compound; space group; method; MLFF Reuss bound on the bulk modulus at T = 300 K [GPa]; experimental value
α-AgGaO2; R-3m; a learned potential, Reuss's bound at 300 K, on a structure that the potential relaxed and DFT didn't; 153.7; bulk modulus = 169 GPa (3-layer polytype, powder, synchrotron XRD to 9.7 GPa)